Computed values

Within DFT-PBEsol, orthorhombic Ge2 Pd1 (Cmce, #64) (uniaxial strain ∥ [001]: +1.5%) is found to have a cell volume per atom of 17 Å³/atom. Within r2SCAN+U, trigonal O9 Pu1 Rb3 U2 (P3m1, #156) is found to have a cell volume per atom of 16 Å³/atom. tetragonal Al1 La2 Li3 Sn4 (P-4m2, #115) was studied in DFT-r2SCAN, where its cell volume per atom equals 23 Å³/atom. Within r2SCAN+rVV10, Cs2SnAs2Se9 (P21) is found to have a cell volume per atom of 31 Å³/atom. Experimentally, it has a volume of 31.02 Å³/atom (296 K, diffraction).